First-principles data

Calculations on Co2PdGeSi2 (space group P4/mmm) (at 6 GPa) with PBEsol+SOC yield a largest on-site spin moment of 0.480 μB and a maximum on-site orbital magnetic moment (absolute value) of 0.021 μB. With DFT (LDA), we obtain for FePd2Cu (space group I4/mmm) (spins 90° spiral) a largest on-site spin moment of 2.968 μB and an energy relative to the FM-initialized state of 80.60 meV per Fe atom. Calculations on CeRuSiH (space group #129) with N12 yield a largest on-site spin moment of 0.704 μB. In experiments on CeRuSiH (P4/nmm), the ordered moment is 1.68 μB (for Ce, 1.5 K, neutron powder diffraction). Calculations on manganese oxide (MnO) (space group #166) ((0001)-plane biaxial strain: -3.6%) with hybrid DFT (HSE06) yield a largest on-site spin moment of 4.497 μB. Experimentally, unstrained MnO (NaCl type, rhombohedrally distorted, R-3m) has an ordered moment of 4.7 μB (for Mn).